Calculated properties

1. non-crystalline Ni₄₄Ta₃₁B₁₈P₇ (at.%): DFT-r2SCAN (remark: a learned potential made the glass) harmonic lattice specific heat CV at 100 K 0.146 kJ/(kg K), harmonic lattice specific heat CV at 150 K 0.193 kJ/(kg K), harmonic lattice specific heat CV at 200 K 0.222 kJ/(kg K), harmonic lattice specific heat CV at 250 K 0.240 kJ/(kg K), harmonic lattice specific heat CV at room temperature 0.252 kJ/(kg K), harmonic lattice specific heat CV at 400 K 0.267 kJ/(kg K)
2. cubic UAs (Pm3̄m): DFT (LDA) bulk modulus B 117 GPa [measured: bulk modulus 121.6 GPa (8-coordinate, high-pressure phase)]
3. Fr2CuSb (Cmcm): r2SCAN+rVV10 Vzz(Fr) -9.67 ×10²¹ V/m², Fr quadrupolar asymmetry parameter ηQ 0.13, Vzz(Cu) -9.04 ×10²¹ V/m², Cu quadrupolar asymmetry parameter ηQ 0.22, abs(CQ) for Cu 48.1 MHz, max. NQR freq. (Cu) 24.2 MHz
4. monoclinic W₂P₄TeSe₃ (Pm): r2SCAN+rVV10 magnetic moment 0.00 Bohr magnetons per atom
5. monoclinic InGeTe₃ (P2₁/m), (100) face, d_slab = 11.1 Å: DFT (LDA) density of states N(E) averaged over approximately EF ± 0.2 eV 0.417 states/eV per atom
6. hexagonal TaReSi (P6̄2m): DFT-r2SCAN Vzz(Ta) 19.6 ×10²¹ V/m², Ta quadrupolar asymmetry parameter ηQ 0.00, abs(CQ) for Ta 1500 MHz, max. NQR freq. (Ta) 322 MHz, Vzz(Re) 17.0 ×10²¹ V/m², Re quadrupolar asymmetry parameter ηQ 0.30
7. monoclinic Ca₂GeO₄ (P2₁/c): DFT-r2SCAN rms displacement of O along the a axis at 298 K 0.099 angstrom, u_rms(O) along b at 298 K 0.098 angstrom, rms vibrational amplitude of oxygen in the c direction at 298 K 0.104 angstrom
8. monoclinic LiAg₂US₄ (P2/m): r2SCAN shifted to the HSE06 gap refractive index n (λ → ∞) 2.96, ion-clamped dielectric constant 8.78, n(589 nm) 3.60, zero-frequency electronic birefringence Δn(0) 0.438, optical anisotropy Δn (589 nm) 0.800, energy at which direct absorption first reaches 1 per micrometre 1.15 eV
9. Tl2Ba2Ca3Cu4O12 (I4/mmm): DFT-r2SCAN B/G ratio 1.86, speed of longitudinal sound waves 5.28 km/s, shear wave velocity 2.95 km/s, mean sound speed 3.29 km/s, Debye temperature θD 409 K, amorphous limit of the lattice thermal conductivity 1.1 W m-1 K-1
10. monoclinic As₂TeSe₂ (C2/m), hole carriers: HSE06 with spin–orbit coupling 600 K Seebeck coefficient when doped to 1e+18 carriers per cubic centimeter 628 μV K⁻¹, 600 K Seebeck coefficient when doped to 1e+19 carriers per cubic centimeter 432 μV K⁻¹, 600 K Seebeck coefficient when doped to 1e+20 carriers per cubic centimeter 248 μV K⁻¹, 600 K Seebeck coefficient when doped to 1e+21 carriers per cubic centimeter 103 μV K⁻¹
11. tetragonal RbMoO(PO₄)Cl (P4/nmm): r2SCAN+U largest sphere-integrated spin magnetic moment 0.42 Bohr magnetons [measured: ordered moment 0.53 μB (for Mo, at 1.5 K, by neutron diffraction, on a powder)]
12. cubic SrTiO3 (Pm-3m): DFT-HSE06 calculated minimum direct band gap 3.73 eV, calculated electronic band gap Eg with SOC included 3.34 eV, crystal density 5.16 g/cm^3, energy relative to competing phases -35 meV/atom [measured: smallest direct gap 3.75 eV (cubic perovskite), band gap 3.2 eV (298 K), density 5.13 g/cm³ (specific gravity)]
13. cubic ScCu₄Cd (F4̄3m): DFT-HSE06 calculated bandgap 0.00 eV
14. tetragonal Sc₂ZrPd (P4/mmm), +0.5% equibiaxial strain in (001): DFT-r2SCAN average Fermi velocity 3.110 10⁵ m/s, strain energy 0.436 meV/atom, avg. in-plane stress (+ = tension) 0.649 GPa
15. TiH₂(101)/Bi₂OS₂(001) interface: r2SCAN+rVV10 shortest distance across the interface 2.33 angstrom, interfacial dipole -0.393 eV
16. hexagonal ZnS (P6₃mc), +3% equibiaxial strain in (0001): DFT-r2SCAN atomic volume 20.4 Å³/atom [measured: unstrained ZnS (16-layer polytype, P63mc): volume 19.78 Å³/atom (diffraction)]